Crystal  Space group  Case  Method  Remark  Formation energy from the elements [eV/atom]  experiment
CaPaCl6  R-3, no. 148  -  r2SCAN+rVV10  -  -2.47  -
Li3AlH6  R-3  -  r2SCAN+rVV10  -  -0.35  formation enthalpy -311 kJ/mol, or -0.3223 eV/atom (most negative of the experimental literature values in a review)
Pt4Ag  I4/m  -  PBEsol  -  0.04  -
Na2VBr4  Cmmm, no. 65  -  r2SCAN+U+rVV10  -  -1.53  -
Mn6Fe7  I4/mmm, no. 139  -  r²SCAN  -  0.02  -
C14H14Cl2N2OZn  P-1, no. 2  -  r2SCAN+D4  doubtful: it includes the strain energy of another functional's geometry  -0.25  -
AgGaSiSe4  I-4  -  r²SCAN  -  -0.53  -
Ge2TeS6  P1, no. 1  -  r2SCAN+rVV10  -  -0.19  -
Cr3Ru7  C2/m, no. 12  -  SevenNet-0 (machine-learned potential)  -  0.03  -
Re3SnGe2  P6/mmm, no. 191  -  vdW-DF-C09  doubtful: it includes the strain energy of another functional's geometry  0.46  -
BeZnGa4SnGeP8  Pmn21, no. 31  -  r²SCAN  -  -0.39  -
Sr3Ga2Se6  I4/mmm, no. 139  -  MACE-MPA-0 (machine-learned potential)  -  -1.26  -
Cd3MnI8  R-3m, no. 166  -  r2SCAN+U+rVV10  -  -0.74  -
In2Bi2Se5  P-3m1  -  LDA  -  -0.39  -
Li2CuRh3S6  R-3, no. 148  -  rMS-RPBEl  -  -0.56  -
SrCo2In9  P6/mmm, no. 191  -  r²SCAN  -  -0.16  -
Hg2GeS  R3m, no. 160  -  r2SCAN+rVV10  -  -0.08  -
ordered La2Ni3RhSi0.5Ge3.5  I-42m, no. 121  -  r²SCAN  -  -0.77  -
Hf10CuSb5  I422, no. 97  -  r²SCAN  -  -0.53  -
delafossite cuprous ferrite  -  -  r2SCAN+U+rVV10  -  -1.26  formation enthalpy -512.9 kJ/mol, or -1.329 eV/atom (298 K, Kubaschewski's thermochemical tables)
Li3SbSe4  Pmn21, no. 31  -  r2SCANh  -  -0.93  -
SrRu2B2  I4/mmm, no. 139  -  r²SCAN  -  -0.41  -
YAlSi  P-62m, no. 189  -  r2SCAN+SOC  doubtful: it includes the strain energy of another functional's geometry  -0.60  -
Pt0.943Po0.057S2  P-3m1  random alloy  r2SCAN+rVV10  -  -0.40  -